DFT results

Co2N (Pnnm) | r²SCAN | shear modulus 98.5 GPa | Young's modulus 254 GPa | Poisson ratio 0.29 | density 7.97 g/cm³ | hydrostatic bulk modulus 199 GPa | universal anisotropy index 0.25; vs observed: density = 7.66 g/cm³ (X-ray density)
Cu8Ge3 (C2/m) | r²SCAN | shear modulus 40.0 GPa | Young's modulus 109 GPa | Poisson ratio 0.37 | density 8.72 g/cm³ | hydrostatic bulk modulus 136 GPa | universal anisotropy index 0.53
Ti2CN (P4/mmm) | r²SCAN | shear modulus 214 GPa | Young's modulus 513 GPa; vs observed: Ti2CN (alloy, Fm-3m): Young's modulus = 430 GPa (sound velocity)
Ba3SiI2 (Fddd) | r2SCAN+rVV10 | shear modulus 12.5 GPa | Young's modulus 31.7 GPa | Poisson ratio 0.26 | density 4.43 g/cm³ | hydrostatic bulk modulus 22.5 GPa | universal anisotropy index 1.1